## RbGa7 (R-3m, hexagonal axes, 48 atoms per cell, diffraction)
Experimental results
unit cell volume: 1080 Å³

## La3InC (Pm-3m, 5 atoms per cell)
Experimental results
unit cell volume: 140 Å³

## AgCN2H3 (Pbcm, Z = 4, 150 K, diffraction)
Experimental results
unit cell volume: 327 Å³

## Zr2SC (MAX phase, P63/mmc, Z = 2)
Experimental results
unit cell volume: 121 Å³

## Rb3SiF7 (P4/mbm, 22 atoms per cell, diffraction)
Experimental results
unit cell volume: 369 Å³

## Sr3SiO (Pnma, Z = 4, powder X-ray diffraction)
Experimental results
unit cell volume: 510 Å³

## Ga2Li3 (Al2Li3 type, R-3m, hexagonal axes, Z = 3)
Experimental results
unit cell volume: 230 Å³

## Ca10Mg2Sb9 (P42/mnm, Z = 4, diffraction)
Experimental results
unit cell volume: 2430 Å³

## C3H9O3N2 (P21/c, 68 atoms per cell, 295 K, diffraction)
Experimental results
unit cell volume: 596 Å³

## GaP (zincblende, F-43m, 8 atoms per cell, table headed low temperature)
Experimental results
unit cell volume: 162 Å³

## MnTe (NiAs type (B8), P63/mmc, 4 atoms per cell)
Experimental results
unit cell volume: 99 Å³

## Cs3Sc2Cl9 (Cs3Tl2Cl9 type, R-3c, hexagonal axes, 84 atoms per cell, Guinier powder diffraction)
Experimental results
unit cell volume: 2530 Å³

## La2NiO4 (Cmce, Z = 4, diffraction)
Experimental results
unit cell volume: 377 Å³

## NaTaO3 (cubic perovskite type, Pm-3m, 5 atoms per cell)
Experimental results
unit cell volume: 59 Å³

## Nd2O3 (P-3m1, 5 atoms per cell, powder X-ray diffraction)
Experimental results
unit cell volume: 76 Å³

## TlGeS2 (Pnma, Z = 8, diffraction)
Experimental results
unit cell volume: 818 Å³

## Li5ReN4 (Pmmn, 20 atoms per cell, 293 K, powder X-ray diffraction)
Experimental results
unit cell volume: 218 Å³

## Sb2ZnO4 (Pb3O4 type, P42/mbc, 28 atoms per cell)
Experimental results
unit cell volume: 427 Å³

## Sc (hcp, P63/mmc, 2 atoms per cell, 298 K)
Experimental results
unit cell volume: 50 Å³

## C12H7O2 (P-1, 42 atoms per cell, 296 K, diffraction)
Experimental results
unit cell volume: 430 Å³

## MnAl2O4 (spinel, Fd-3m, Z = 8, prepared in N2-H2, inversion parameter 0.042)
Experimental results
unit cell volume: 553 Å³

## Cd2AsCl2 (P21/c, Z = 4, diffraction)
Experimental results
unit cell volume: 513 Å³

## WC (β, B1 (rock-salt), Fm-3m, 8 atoms per cell, single-phase cubic)
Experimental results
unit cell volume: 77 Å³

## Ba4Y2Cu6O13 (Pmmm, 25 atoms per cell, diffraction)
Experimental results
unit cell volume: 348 Å³